Simulation summary

Q: What does DFT (r2SCAN) give for CuZnSe2 (space group I-42d)?
A: The calculated band gap is 0.00 eV.

Task: estimate the r²SCAN+D3 result for GdSBr (space group P2_1/c).
Answer: energy of formation -2.29 eV/atom

Task: estimate the DFT (r2SCAN) result for ZrAl3-type Pd3Mg.
Answer: volume 15.2 Å³/atom

Task: estimate the DFT (PBEsol) result for Al2OsLi (space group P4/mmm).
Answer: density 7.50 g/cm³ and states at Fermi level 0.23 per eV per atom

Q: What does DFT (r2SCAN) give for CoNiLi2O4 (space group P-1)?
A: The net moment is 0.25 μB/atom.

Q: What does DFT (r2SCAN) give for NaCl-type PuP?
A: The density is 9.74 g/cm³, the energy above competing phases is -183 meV/atom and the cohesive energy is 4.80 eV/atom.
Experiment gives PuP (Fm-3m) a density of 9.87 g/cm³ (fcc).

Q: What does r²SCAN+rVV10 give for BiLuNa2S4 (space group P2/m)?
A: The calculated band gap is 2.45 eV.

Q: What does DFT (PBEsol) give for AlAgNa (space group Cmcm)?
A: The phonon-limited resistivity at 300 K is 9.9 μΩ cm.

Q: What does DFT (PBEsol) give for MoHf2Mg (space group Fm-3m)?
A: The net moment is 0.00 μB/atom.

Q: What does DFT (r2SCAN) give for HgAuCs (space group P6_3/mmc)?
A: The net moment is 0.00 μB/atom.

Q: What does a learned potential, quasi-harmonic to first order, on a structure that the potential relaxed and DFT didn't give for AlZn2Ir5B2 (space group P4/mbm)?
A: The mean linear thermal expansion at 300 K by a learned potential is 8.7 10⁻⁶/K, the mean linear thermal expansion from 300 to 1000 K by a learned potential is 9.4 10⁻⁶/K, the mean Grüneisen parameter at 300 K by a learned potential is 2.23, the thermal pressure coefficient at 300 K by a learned potential is 6.45 MPa/K, the thermal expansion along a at 300 K by a learned potential is 9.6 10⁻⁶/K and the thermal expansion along b at 300 K by a learned potential is 9.6 10⁻⁶/K.

Task: estimate the DFT (r2SCAN) result for Zn11Y3 (space group Immm).
Answer: density 6.71 g/cm³, energy above competing phases -1 meV/atom, cohesive energy 2.42 eV/atom and states at Fermi level 0.41 per eV per atom

Task: estimate the r²SCAN+rVV10 result for BeCuK2Cl6 (space group P2_1/m).
Answer: largest atomic moment 0.58 μB, magnetisation 0.00 T and lead of parallel spins over the best other order -10.3 meV per magnetic atom

Task: estimate the r²SCAN+rVV10 result for CuRb2Cl4 (space group Cmce).
Answer: density 3.24 g/cm³, energy above competing phases -4 meV/atom and cohesive energy 3.27 eV/atom

Task: estimate the DFT (PBE) result for Ta2Si(1 0 1) surface (space group I4/mcm) (d_slab = 7.8 Å).
Answer: work function 3.75 eV

Task: estimate the r²SCAN+rVV10 result for SnCu2BaSe4 (space group Ama2).
Answer: density 5.56 g/cm³, energy above competing phases 4 meV/atom and cohesive energy 3.97 eV/atom
In experiments on it, the density is 5.555 g/cm³ (orthorhombic, calculated from X-ray cell).

Task: estimate the r²SCAN, of the electrons alone, at long wavelengths result for BiCsGe2O6 (space group Pm).
Answer: refractive index 1.837 and birefringence 0.209

Task: estimate the DFT (r2SCAN) result for InBO2 (space group R-3c).
Answer: net moment 0.00 μB/atom

Task: estimate the GW (G0W0@PBE) result for Mg2SrSb2 (space group P-3m1).
Answer: calculated smallest direct gap 2.204 eV

Q: What does DFT (r2SCAN) give for Cd2Rh3Sr (space group P6/mmm)?
A: The density is 8.72 g/cm³, the cohesive energy is 3.54 eV/atom and the states at Fermi level is 0.91 per eV per atom.

Q: What does HSE with 33% exact exchange give for CuInSe2, doped with 10^18 cm⁻³ Li, grown at 600 °C with anion share 1 and copper share 0.7?
A: The log10 of the holes per cm³ is 18.86, the acceptor level is 0.0386 eV, the log10 of the compensating charge per cm³ is 16.58 and the supersaturation is -0.658 eV.

Q: What does hybrid DFT (HSE06) give for SbSe2Br7 (space group P2_1/m)?
A: The calculated band gap is 1.11 eV.

Task: estimate the DFT (PBE) result for palmierite-type Nb2Ba3O8 (space group R-3m).
Answer: energy of formation -2.92 eV/atom

Task: estimate the DFT (PBEsol) result for YP (space group Fm-3m).
Answer: volume 22.0 Å³/atom
Measurements on YP (Fm-3m) find a volume of 22.57 Å³/atom (diffraction).